Li5AlS4 in P21/m, monoclinic by DFT (r2SCAN) → vibrational contribution to the free energy at 50 K 50 meV per atom, vibrational contribution to the free energy at 100 K 49 meV per atom, vibrational contribution to the free energy at 200 K 38 meV per atom, vibrational contribution to the free energy at 298 K 18 meV per atom, vibrational contribution to the free energy at 600 K -82 meV per atom, vibrational contribution to the free energy at 1000 K -272 meV per atom
YZn2Sn2 in Cmcm, orthorhombic by DFT (r2SCAN) → Sn 5p electron count per atom (filled states) 2.9, band center ε_5p − EF of occupied Sn states -2.91 eV
CaLi2Al in P63/mmc, hexagonal by PET-OMAD-S (machine-learned potential) → K0 24 GPa
ScAuO2 in R-3m by SCAN → directionally averaged hole effective mass (harmonic mean) 0.358 m_0
LaScZn3 in Cmcm, orthorhombic by DFT (r2SCAN) → plasma frequency 3.30 eV, root-mean-square Fermi velocity 3.43 ×10⁵ m/s, ρλ 17.3 ×10⁻¹⁶ Ω m², minimum plasma energy ħω_p 2.49 eV, max. plasma freq. 4.47 eV, ρλ product along the best axis 10.1 ×10⁻¹⁶ Ω m²
C11H14O5 in P21, monoclinic by r²SCAN+rVV10 → volume per atom 8 Å³/atom
C16H32In2N4 in P-1 by r²SCAN+rVV10 → formation enthalpy 0.0 eV atom⁻¹
In2SiF6 in Fm-3m, cubic by derived from HSE06, and from the study of self-trapping (r²SCAN, with the carrier's self-interaction removed), with any spin-orbit correction → calculated Eg (incl. any SOC shift) − STH level depth 0.45 eV
CoFe2Se4 in C2/m, monoclinic, isolated Mn impurity by DFT (r2SCAN) (remark: it replaces Fe) → enthalpy of solution at saturation 0.10 eV, volume change of the host lattice 2.9 Å³ per solute atom, solute magnetic moment 3.6 μB
RbCrSnO4 in Pm, monoclinic, 119Sn Mössbauer spectrum by DFT (r2SCAN) → isomeric shift of Sn referred to CaSnO3 or SnO2 0.34 mm/s, Sn quadrupole splitting -0.82 mm/s, principal component of the electric field gradient at the tin site 9.66 ×10²¹ V/m², Sn quadrupolar asymmetry parameter ηQ 0.40
Mn2IrCo2PdGa2 in P-4m2, tetragonal, ε_biax = +2.4% in the (001) plane by BEEF-vdW → density of states within about 0.2 eV of the Fermi energy 0.357 states/eV per atom, spin polarization near the Fermi level 57.64 %, highest spin magnetic moment among all atomic sites 3.337 μB
SrCrF6 in R-3m by DFT (PBEsol) → volume per atom 12 Å³/atom [lab value: volume 12.52 Å³/atom (diffraction)]